Calculated properties

Calculations on C7H14N4OS (P-1) with r²SCAN+rVV10 yield an energy above hull (E_hull) of 237 meV/atom, an E_coh of 4.26 eV per atom and a ρ_calc of 1.38 g/cm^3.
Calculations on the Te(10-10) [P3_121]/InVO4(010) [Cmcm] heterointerface with r²SCAN+rVV10 with HSE06 band edges yield a valence band discontinuity ΔEv (positive if higher in Te) of 3.85 eV and a conduction band discontinuity ΔEc (positive if higher in Te) of -0.387 eV.
With DFT (r2SCAN), we obtain for tetragonal GaInZr4 (P4/mcc, no. 124) a resistivity × MFP, worst axis of 18.1 ×10⁻¹⁶ Ω m².
Calculations on a-In2O3-GeO2-SnO2-SiO2 (molar ratio 27.4:28:24.2:20.4) with r²SCAN+rVV10 (remark: a learned potential made the glass; this method failed its lab check; its conductivities tend to be low) yield an AF thermal conductivity at 300 K of 0.656 W/(m K) and a thermal diffusivity at 300 K of 0.284 mm²/s.
Calculations on InAlAsSb (Pmm2) (+2.4% uniaxial strain along [010]) with hybrid DFT (HSE06) yield a theoretical VBM–CBM gap of 0.6 eV.
With DFT (r2SCAN), we obtain for tetragonal BeCu2GeS4 (I-42m, no. 121) a mean atomic volume of 17 Å³/atom.
With HSE06 + spin-orbit coupling, we obtain for hole carriers in tetragonal AlCuOSe (P4/nmm, no. 129) a peak τ-scaled power factor σS²/τ at 300 K of 25 ×10¹⁰ W/(m K² s), a peak τ-scaled power factor σS²/τ at 600 K of 61 ×10¹⁰ W/(m K² s) and a peak τ-scaled power factor σS²/τ at 900 K of 81 ×10¹⁰ W/(m K² s).
Calculations on hexagonal Al3PdTa2 (P6_3/mmc, no. 194) with DFT (r2SCAN) yield a main component Vzz of the EFG tensor at Ta of -8.17 ×10²¹ V/m², a quadrupole asymmetry parameter for tantalum of 0.00, an unsigned quadrupole coupling constant (QCC) of Ta of 626 MHz, a highest NQR transition frequency for Ta of 134 MHz, a main component Vzz of the EFG tensor at Pd of 5.95 ×10²¹ V/m² and a quadrupole asymmetry parameter for palladium of 0.00.
Calculations on trigonal HfRb2F6 (P-3m1, no. 164) with DFT (r2SCAN) yield a self-trapped hole (STH) binding energy of 1.91 eV and a self-trapped hole level depth of 4.82 eV.
With r²SCAN+U, we obtain for orthorhombic CoZn3O4 (Pmc2_1, no. 26) a shear modulus of 40 GPa and a Young's modulus E of 110 GPa.
In experiments on Fe2P2O7 (P21/c), the volume is 10.37 Å³/atom (296 K, diffraction). With r²SCAN+U, we obtain for monoclinic Fe2P2O7 (P2_1/c, no. 14) a mean atomic volume of 11 Å³/atom.
Calculations on orthorhombic HgTmKS3 (Cmcm, no. 63) with r²SCAN+rVV10 (remark: 4f moments left out) yield a net magnetic moment μ of 0.0 μB per atom.
Calculations on the (21-30) surface plane of hexagonal Ta9Ni2S6 (P-62m, no. 189) (top layer S, then Ta, S, S (out of Ta2S), Ta, a half layer of Ta, Ta (out of TaS), S, Ni and Ta) with DFT (r2SCAN) yield an E_vac − EF of 4.5 eV.
Calculations on La8Ag2Sn (C2/m) with DFT (r2SCAN) yield a ⟨q_Bader⟩(La) of 0.65 e, a ⟨q_Bader⟩(Ag) of -1.70 e and a ⟨q_Bader⟩(Sn) of -1.84 e.
Calculations on Ba2NiSb2 (Ibam) with r²SCAN+rVV10 yield an unsigned quadrupole coupling constant (QCC) of Ni of 8.57 MHz, a highest NQR transition frequency for Ni of 4.83 MHz, a main component Vzz of the EFG tensor at Sb of -7.58 ×10²¹ V/m², a quadrupole asymmetry parameter for antimony of 0.09, an unsigned quadrupole coupling constant (QCC) of Sb of 99.6 MHz and a highest NQR transition frequency for Sb of 29.8 MHz.
With DFT (r2SCAN), we obtain for ZnAlPS (Pmn21) (temperature: 300) a κL,c(300 K) from DFT (r2SCAN) + phonon BTE of 17.78 W/(m K).
With DFT (r2SCAN), we obtain for Ba2YbNbO6 (Fm-3m) a ⟨q_Bader⟩(Ba) of 1.59 e, a ⟨q_Bader⟩(Yb) of 2.13 e, a ⟨q_Bader⟩(Nb) of 2.86 e and a ⟨q_Bader⟩(O) of -1.36 e.
Measurements on Ti4Bi2O11 (monoclinic, C2/c) find an optical gap of 3.24 eV (powder, UV-Vis diffuse reflectance). Calculations on beta-Ti4Bi2O11 with GW (G0W0 from r²SCAN) yield a theoretical VBM–CBM gap of 3.8 eV.
Calculations on Hf3Te2(001) [I4/mmm] deposited on TiPtGe(100) [F-43m] with r²SCAN+rVV10 yield a shortest nearest-neighbour distance across the interface of 2.64 Å and an interface dipole barrier of -0.428 eV.
With r²SCAN+U, we obtain for tetragonal Mn2Ac2RaO7 (I4/mmm, no. 139) a net magnetic moment μ of 0.7 μB per atom.
With DFT (r2SCAN), we obtain for monoclinic Nb3LiO8 (P2_1/c, no. 14) a pressure dependence ∂νi/∂P of the highest-frequency vibration of 2.7 cm-1/GPa, a mode Grüneisen parameter of the highest-frequency phonon of 0.31, a minimum mode Grüneisen parameter γ_min (ω ≥ 50 cm-1) of -0.39 and a bulk modulus of 105 GPa.
With DFT-LDA, we obtain for the (10-11) surface of D019 Ti3Sn (P63/mmc) (6.9 Å film) a N(E) within ~0.2 eV of EF of 1.509 states/eV per atom.
Calculations on Al(111) on V-ended VB2(0001) (aluminium diboride structure) with r²SCAN+rVV10 yield an interface separation energy of 4.12 J m⁻², a work of adhesion Wad (at most 2γ_metal) of 2.06 J m⁻², a Young contact angle θY of 0 ° and an interlayer distance at the interface of 2.09 Å.
With r²SCAN with HSE06 band edges, we obtain for a strontium-on-zinc antisite defect in monoclinic Zn4Cu2Sr9O14 (C2/m, no. 12) (Wyckoff position 4i (0.4, 0, 0.46), at the chemical potential limit that most favours the defect) an energy of formation for net charge +1 with the electron chemical potential at the VBM of 0.73 eV and an energy of formation for net charge 0 with the electron chemical potential at the VBM of 1.49 eV.
Calculations on calcite-structured CaCO3(10−14) covered by Zn(0001) with r²SCAN+rVV10 with HSE06 band edges yield a φBn of 3.44 eV.
With DFT (r2SCAN), we obtain for tetragonal Ir2CaAs2 (I4/mmm, no. 139) a net magnetic moment μ of 0.0 μB per atom.
With DFT (r2SCAN), we obtain for melilite-type ZnBa2Ge2O7 (partner: Ag(111), face: (0 0 1)) a r²SCAN adhesion energy per unit area on silver (111) of 0.10 J m⁻².
Calculations on tetragonal PdRh2Zr (P4/mmm, no. 123) with DFT (r2SCAN) yield a ⟨q_Bader⟩(Zr) of 1.76 e, a ⟨q_Bader⟩(Rh) of -0.60 e and a ⟨q_Bader⟩(Pd) of -0.57 e.
With DFT (r2SCAN), we obtain for chalcopyrite MgSiAs2 (at a temperature of 600 K) a lattice thermal conductivity κL of 9.2 W/(m K), a phonon thermal conductivity of the isotopically pure crystal of 9.3 W/(m K), a phonon thermal conductivity for a grain size of 100 nm of 4.9 W/(m K), a phonon thermal diffusivity of 5.4 mm²/s, a volumetric heat capacity at constant volume of 1.72 MJ/(m³ K) and an anharmonic phonon line width in % of frequency (heat-capacity-weighted average) of 1.4.
With r²SCAN with HSE06 band edges, we obtain for the oxygen self-interstitial in monoclinic Nb2O13Se4 (Pc, no. 7) (Δμ at the growth limit of lowest defect ΔHf) (remark: further charges may be stable) an energy of formation for net charge 0 with the electron chemical potential at the VBM of 1.81 eV and an energy of formation for net charge -2 with the electron chemical potential at the VBM of 6.12 eV.
Calculations on CoHf on amorphous ZrO2 with DFT (r2SCAN) (remark: a learned potential made the glass; this method failed a lab check: effective work function on HfO₂) yield an EWF of 3.82 eV.
With r²SCAN+U, we obtain for orthorhombic NbSn2MnO8 (Cmmm, no. 65) a mean atomic volume of 12 Å³/atom.